According to r²SCAN+U+rVV10, Br₅CoKSr (C2/c) has a largest spin moment within a sphere of 2.62 μB.

At the DFT-r2SCAN level, FeV₄W₃ (P4/mmm) shows a largest spin moment within a sphere of 2.40 μB.

According to DFT-r2SCAN, Ca₂MnN₃ (C2/c) has a largest spin moment within a sphere of 1.27 μB and a best other order less best altermagnet of -9.5 meV per magnetic atom.

According to r²SCAN+U, Co₂O₆SbZn (P1) has a largest spin moment within a sphere of 2.53 μB.

At the DFT-r2SCAN level, FeHf₂Rh (Fm3̄m) shows a largest spin moment within a sphere of 1.68 μB.

According to r²SCAN+U, Bi2MoSbO8 (Cmmm) has a largest spin moment within a sphere of 0.51 μB.

At the DFT-r2SCAN level, Sc4HfIn5 (P4/mmm) shows a largest spin moment within a sphere of 0.42 μB.

At the DFT-r2SCAN level, GeInLa₄ (C2/c) shows a largest spin moment within a sphere of 0.18 μB and a best other order less best altermagnet of -5.1 meV per magnetic atom.

According to DFT-r2SCAN, Ir₂MnRu (P4/mmm) has a largest spin moment within a sphere of 3.28 μB.

According to r²SCAN+U, CrGa₂MoO₆ (C2/c) has a largest spin moment within a sphere of 2.40 μB.

According to r²SCAN+rVV10, La6TcBr10 (P-1) has a largest spin moment within a sphere of 0.22 μB.

According to DFT-r2SCAN, Ni₂Pt₃Sr (P6/mmm) has a largest spin moment within a sphere of 0.54 μB.

According to DFT-r2SCAN, V2Pd6Pt (C2/m) has a largest spin moment within a sphere of 1.60 μB.

At the r²SCAN+U level, Ce₂MnO₄ (Fd3̄m) shows a largest spin moment within a sphere of 4.25 μB, a mean spin splitting in the top 1 eV of filled states of 0.050 eV, a mean spin splitting in the bottom 1 eV of empty states of 0.052 eV and a best other order less best altermagnet of 0.3 meV per magnetic atom.

According to DFT-r2SCAN, Sc8Co2In (C2/m) has a largest spin moment within a sphere of 0.82 μB.

At the DFT-r2SCAN level, Pd₂Pt₉Ru (P4/mmm) shows a largest spin moment within a sphere of 1.77 μB.

At the r²SCAN+U level, ilmenite-type MnO₃Sn shows a largest spin moment within a sphere of 4.21 μB.

As measured, C2CuN2S2 (P-1) has an ordered moment of 0.3 μB (triclinic chain structure, for Cu, 1.4 K, powder neutron diffraction). According to r²SCAN+rVV10, C₂CuN₂S₂ (P1̄) has a largest spin moment within a sphere of 0.48 μB.

At the r²SCAN+rVV10 level, CrCs₃S₄ (Cm) shows a largest spin moment within a sphere of 1.03 μB.

At the r²SCAN+U level, CdCuF₆Tl₂ (I4/mmm) shows a largest spin moment within a sphere of 0.81 μB.

According to DFT-r2SCAN, FeGe₄Ir₂ (C2/m) has a largest spin moment within a sphere of 2.30 μB.

According to DFT-r2SCAN, NiRh6Al5 (Cmmm) has a largest spin moment within a sphere of 1.06 μB.

At the DFT-r2SCAN level, Fe₂MgPt₉ (P4/mmm) shows a largest spin moment within a sphere of 3.59 μB.

At the DFT-r2SCAN level, HfVAl (Imma) shows a largest spin moment within a sphere of 1.72 μB and a best other order less best altermagnet of -70 meV per magnetic atom.

At the DFT-r2SCAN level, GaMnRhRu (F4̄3m) shows a largest spin moment within a sphere of 3.54 μB.

At the r²SCAN+U level, BiMoO4 (Pnc2) shows a largest spin moment within a sphere of 0.47 μB and a best other order less best altermagnet of -4.6 meV per magnetic atom.

At the r²SCAN+U+rVV10 level, Fe₂I₈LiRb (P3̄) shows a largest spin moment within a sphere of 3.82 μB.

According to DFT-r2SCAN, LaSc₅ (Cm) has a largest spin moment within a sphere of 0.41 μB.

According to DFT-r2SCAN, AsC₂Mn₄Zn (P6̄m2) has a largest spin moment within a sphere of 2.32 μB and a best other order less best altermagnet of -25 meV per magnetic atom.

At the DFT-r2SCAN level, InSnTi₆ (Amm2) shows a largest spin moment within a sphere of 1.02 μB.

According to DFT-r2SCAN, MnNi₅Se (P4/mmm) has a largest spin moment within a sphere of 3.71 μB.

At the r²SCAN+U level, NiScF6 (R-3) shows a largest spin moment within a sphere of 2.26 μB.